DFT-HSE06 gives SrFe3Si2 [P63/mmc] a calculated band gap of 0.00 eV.
DFT-r2SCAN gives Y3Co4B4N3 (101) [I4/mmm] (terminated by a half-occupied layer of Y over Co, B, N and Y) a surface energy of 2.57 J/m2.
DFT-r2SCAN predicts that K2NiF4-type Ba2ZrO4 has a static dielectric constant of 35.5.
DFT-r2SCAN predicts that Co4NiRh [P-6] has a net magnetic moment of 1.47 μB/atom.
DFT-r2SCAN gives MgHf2Zr [P4/mmm] a width of hyperbolic range of 0.00 eV and a mean interband ε2 from 800 to 2500 nm of 44.
Experimentally, Al0.8In0.2N (alloy, P63mc) has an electronic permittivity of 4.57 (film, in the basal plane, 300 K, spectroscopic ellipsometry). DFT-PBEsol gives InAl4N5 [I-4] a lowest optical phonon at the zone centre (negative if imaginary) of 196.6 cm⁻¹, a mean electronic relative permittivity of 5.200, a mean lattice thermal conductivity at 300 K of 72.65 W/(m K), a lattice thermal conductivity across the c axis at 300 K of 75.04 W/(m K), a lattice thermal conductivity along the c axis at 300 K of 67.87 W/(m K) and a mean lattice thermal conductivity at 300 K with a single isotope of each element of 72.87 W/(m K).
DFT-r2SCAN gives MnRh4Al3 [I4/mmm] a reflectance (450 nm) of 45 %, a reflectance (550 nm) of 48 %, a reflectance (633 nm) of 50 % and a reflectance (650 nm) of 50 %.
DFT-PBEsol gives neutral Va_Ca (16-fold site) in Ca3PtZn8 [R-3m] (48-atom cell, from the pure elements) (remark: doubtful) a formation energy of 1.90 eV.
HSE06 + SOC gives valence-band holes in PbSb2O6 [P-31m] a Seebeck coefficient at 900 K (doping 1e+18 per cm³) of 666 μV/K, a Seebeck coefficient at 900 K (doping 1e+19 per cm³) of 468 μV/K, a Seebeck coefficient at 900 K (doping 1e+20 per cm³) of 276 μV/K and a Seebeck coefficient at 900 K (doping 1e+21 per cm³) of 127 μV/K.
DFT-r2SCAN gives Y4As3Se [I4/mmm] (remark: metallic, and in good metals electrons carry most of the heat) a bulk over shear modulus of 1.44, a longitudinal sound speed of 5.35 km/s, a transverse sound speed of 3.21 km/s, a mean sound speed of 3.55 km/s, a Debye temperature of 364 K and a minimum lattice thermal conductivity of 0.78 W/(m K).
r2SCAN+rVV10 predicts that Y3Bi2Se [P-3m1] has a resistivity times mean free path along worst axis of 55.0 ×10⁻¹⁶ Ω m².
DFT-r2SCAN predicts that Y3Pd2Ga7 [Cmmm] has a states at the Fermi level of 0.40 per eV per atom.
DFT-HSE06 gives neutral Sb_Al (site 2 of 6) in Al6P3As2Sb [Cm] (72-atom cell) a mean outward shift of the defect site's first shell of neighbours of 0.273 Å and a largest shift of a host atom of 0.307 Å.
DFT (LDA) gives Co4Cu3Al [Cm] a net magnetic moment of 0.58 μB/atom.
r2SCAN+SOC gives CaTl2Br4 (100) [C2/m] (12.2 Å film) a surface electron affinity of 2.88 eV.
r2SCAN+rVV10 gives RaEuTe2 [R-3m] a calculated whole band gap of the insulating spin of 1.99 eV.